Computed values

1. LuCuS2 in P3m1: GGA-PBEsol elastic constant C33 160.0 GPa, elastic constant C44 27.90 GPa, Poisson's ratio (Hill average) 0.310, longitudinal speed of sound in a polycrystal 4.588 km/s, transverse speed of sound in a polycrystal 2.409 km/s, elastic Debye temperature 301.8 K
2. WIr2Ti in P4/mmm: r²SCAN elastic Debye temperature 363.2 K
3. hexagonal yttrium indate in P6_3cm: HSE calculated band gap 3.57 eV; vs expt.: band gap = 3.8 eV (powder, diffuse reflectance edge)
4. Th2VS5 in Pbam: r²SCAN (remark: the magnetic order is undecided) magnetic moment 0.00 μB per atom
5. PbCaF4 in R-3m: PBE+D3(BJ) lowest optical phonon at the zone centre (negative if imaginary) 86.09 cm⁻¹
6. InB3N4 in P-43m: PBE+D3(BJ) electron effective mass 0.90 electron masses
7. Fe7Ir in Im-3m: r²SCAN formation energy -0.10 eV per atom
8. fourfold F in ZrO2 at Δμ(O) = −2 eV: VASP (PBEsol, Makov-Payne) (remark: Fermi level 2 eV below the conduction edge) formation energy -0.213 eV
9. Ba2AgPH2 in P6_3/mmc: r²SCAN formation energy -0.74 eV per atom
10. TiOsIrGa in F-43m: r²SCAN density 14.68 g/cm³, cohesive energy 6.42 eV/atom
11. YGa3Al4O12 in Pmmn, no spin: r²SCAN density 5.38 g/cm³, cohesive energy 5.90 eV/atom
12. La2CuNiO5 in C2/c: r²SCAN magnetic moment 0.00 μB per atom